Computed values

zircon-type CeSiO$_4$
functional: AFQMC on the volume (with the RPA's size correction and r2SCAN's curve)
bulk modulus from auxiliary-field quantum Monte Carlo: 192.7 GPa
AFQMC atomic volume: 12.49 Å^3/atom
expt.: bulk modulus 171 GPa (zircon, powder, 300 K, high-pressure synchrotron XRD), volume 12.49 Å³/atom (diffraction)